crystal & space group & case & theory & average volume per atom [Å3/atom] & measured \\
\hline
AlB5V4 & Amm2 & P = 4.5 GPa & r2SCAN meta-GGA & 9.3 & - \\
Ge2RuV5 & P-4m2 & - & DFT (PBEsol) & 12.9 & - \\
Ba5SnS6 & C2/m & - & r²SCAN+rVV10 & 31.3 & - \\
MoN2V & P6_3/mmc & - & r2SCAN meta-GGA & 9.5 & - \\
MnNiCuGa & F-43m & - & r2SCAN meta-GGA & 12.4 & - \\
Mg3GeSe4 & I-42m & - & WC & 27.3 & - \\
LiO2Ta & P6_3/mmc & - & PET-OMAD-S (machine-learned potential) & 9.4 & - \\
Hf3Pd5 & P4/mmm & - & BEEF-vdW & 17.7 & - \\
Al3Fe9O2 & P-3m1 & - & DFT (PBEsol) & 10.8 & - \\
CdHgTe4Zn2 & I-4 & - & Stillinger-Weber (force field) & 31.0 & - \\
Mo6O11 & P-1 & - & r²SCAN+U & 11.8 & - \\
BaBiCaH & P-6m2 & - & r²SCAN-L & 29.2 & - \\
GaHg5OP2 & I2_12_12_1 & - & r²SCAN+rVV10 & 26.2 & - \\
Ga2LaRu2 & I4/mmm & - & r2SCAN meta-GGA & 19.0 & - \\
AlAs2In5P4 & P3m1 & - & DFT (PBEsol) & 25.4 & - \\
pyrite-type SiP2 & Pa-3 & - & rev-vdW-DF2 & 15.9 & volume 15.28 Å³/atom (diffraction) \\
Al4PdRu3 & Pmmm & - & r2SCAN meta-GGA & 13.4 & - \\
Ga4Pt3RuY2 & P-4m2 & - & r2SCAN meta-GGA & 18.2 & - \\
CdCl2-type NiCl2 & R-3m & - & BEEF-vdW & 21.7 & volume 20.31 Å³/atom (diffraction) \\
Ge7Ir3 & Im-3m & - & r2SCAN meta-GGA & 16.5 & - \\
Ni3Rh & I4/mmm & - & DFT (PBEsol) & 11.3 & - \\
S6SnTiV & P-31c & - & r²SCAN+rVV10 & 20.2 & - \\
La2AgAu3Zn4 & P-4m2 & - & r2SCAN meta-GGA & 20.7 & - \\
AlGa2In5N8 & Cm & - & PET-OMAD-S (machine-learned potential) & 13.7 & - \\
Cu3N3Nb2S & Pc & - & r²SCAN+rVV10 & 12.3 & - \\
Fe2O9RuSr3 & P-3m1 & - & r²SCAN+U & 11.9 & - \\
CCaFe2Si2Zr & Cm & - & r2SCAN meta-GGA & 14.8 & - \\
Hf8N5 & P-4m2 & - & r2SCAN meta-GGA & 14.2 & - \\
HgZn3Se3Te & P3m1 & - & PET-MAD-S 1.6 (machine-learned potential) & 25.9 & - \\
Bi2CdInRb & I-4m2 & - & r²SCAN+rVV10 & 34.3 & - \\
C2NZr3 & I4/mmm & - & HISS & 12.5 & - \\
Al2LaPdPt & P4/nmm & - & MS-PBEl & 19.5 & - \\